distorted-rutile NbO₂ [I4₁/a, tetragonal] by DFT (r2SCAN) (remark: without LO-TO splitting) => top zone-centre optical mode 777 cm^-1
GeSiCSn [Pmm2], at 5 GPa by RPBE => average DOS within approximately ±0.2 eV of the Fermi level 0.287 states/eV per atom, ⟨vF⟩ 8.225 10⁵ m/s
Li₂PdAl [F4̄3m, cubic] by rev-vdW-DF2 => V/N 14.1 A^3/atom; vs lab value: volume 13.72 Å³/atom (diffraction)
CaAlSiH [P3m1], -2% biaxial strain in the (0001) plane by DFT (PBEsol) (remark: doubtful: the gap is so narrow that the bands may be inverted) => electron effective mass 0.37 m_e
TaMo₄ [I4/mmm, tetragonal] by DFT (r2SCAN) => width of the spectral range with hyperbolic behavior 0.00 eV, CIELAB chroma 2, L* 82, CIELAB red–green component 0.00, CIELAB yellow-blue coordinate b* 1, lowest principal plasma energy 6.20 eV
kesterite Cu₂ZnSnSe₄ by a constant relaxation time in r2SCAN with spin-orbit coupling => intrinsic (undoped) thermoelectric power at 600 K -78 μV K⁻¹, constant-relaxation-time thermoelectric power for 10²⁰ electrons/cm³ at 600 K -109 μV K⁻¹, Seebeck coefficient at 600 K and a hole concentration of 10²⁰ cm⁻³ in the constant relaxation time approximation 254 μV K⁻¹
rock-salt CsCl [Fm-3m] by PET-OMAD-S (machine-learned potential) => V/N 40.9 A^3/atom; vs lab value: volume 43.24 Å³/atom (diffraction)
CuSi₂O₅ [Imm2, orthorhombic] by r2SCAN+D4 => V/N 14.3 A^3/atom